| Compound | Space group | System | Theory | Remark | Result | experimental value |
|---|---|---|---|---|---|---|
| Bi12GeO20 (100) surface | I23, cubic | top layer a half-occupied layer of O, then 2 O, from the bulk band edges | DFT-HSE06 | - | conduction band minimum below the vacuum level 1.80 eV | - |
| Sr3PaTi2O9 | P-3m1, trigonal | - | DFT-r2SCAN | - | magnitude of the spin contribution to the titanium magnetic moment in the presence of SOC 0.33 Bohr magnetons; net spin magnetisation including spin-orbit coupling 0.99 μB per formula unit | - |
| Ga5Al5BiSb7As2 | P1 | - | DFT-r2SCAN | - | bulk modulus B 57 GPa | - |
| BaCu2CrS4 | I222, orthorhombic | - | DFT-r2SCAN | - | formation energy per atom -0.97 eV/atom | - |
| SnS3 | P4/nmm | - | DFT-PBEsol | - | formation energy per atom 0.00 eV/atom | - |
| cubic In2Ge2O7 | - | - | HSE06 with spin-orbit coupling | - | ΔEg (smallest vertical gap minus band gap, HSE06 with SOC) 0.00 eV; HSE06 energy gap without minus with spin-orbit interaction 0.00 eV | - |
| NaN3 | P4/mmm, tetragonal | - | DFT-r2SCAN | - | density 2.046 g/cc; mean nearest-neighbour distance 1.550 angstrom; lattice parameter a 3.191 angstrom; length of lattice vector c 5.182 angstrom; ⟨d⟩ from the Na site to its 8 NNs 2.661 angstrom | NaN3 (R-3m): density 1.8 g/cm³ |
| KNaSi2O5 | P2_1/c, monoclinic | at T = 300 K | DFT-r2SCAN | - | median group velocity vg of the heat carriers in the direction of maximum thermal conductivity 2.4 km s⁻¹; median phonon lifetime (heat-carrying modes, κ_max direction) 1.4 ps | - |
| covellite CuS | P63/mmc | - | PET-MAD (a learned potential that was trained on r2SCAN), at its own relaxed structure and not DFT's | - | average volume per atom 16.8 Å3/atom | volume 16.96 Å³/atom (295 K, diffraction) |
| face-centered cubic Rh | - | +2.4% uniaxial strain parallel to [111] | MEAM (force field) | - | elastic strain energy 11.13 meV/atom; uniaxial normal stress (compression negative) 10.70 GPa | - |
| Fe3Ni | Immm, orthorhombic | - | DFT-r2SCAN | - | formation energy per atom -0.04 eV/atom | - |
| V2O3F | Amm2, orthorhombic | - | DFT-HSE06 | - | computed bandgap 2.02 eV | - |
| h-BN | P63/mmc | C on B's site next to Mg on B's site | DFT-HSE06 | C_B–Mg_B(-2) has rearranged away from the named sites | Eb (positive means attraction) for (C_B-Mg_B)^{-2} formed from C_B^{-1} + Mg_B^{-1} 0.98 eV | - |
| Ag2FeGeSe4 (110) surface | Pmn2_1, orthorhombic | top layer Fe, then Se, from the bulk band edges | DFT-r2SCAN | - | surface ionization energy 5.23 eV | - |
| Ag2HgGeSe4 | Pmn2_1, orthorhombic | under biaxial strain of +2% in the (001) plane | N12 | - | elastic strain energy 4.648 meV/atom; average in-plane normal stress (+ tensile, − compressive) 1.482 GPa | - |
| Ba(C2H2O4)(C2O4)·2H2O | C2/c, monoclinic | - | r2SCAN+rVV10 shifted to the HSE06 gap | - | refractive index n (λ → ∞) 1.62; electronic contribution to the dielectric constant 2.61; index of refraction n for 589 nm light 1.63; optical birefringence (λ → ∞) 0.133; Δn at 589 nm 0.145; V-number 54 | - |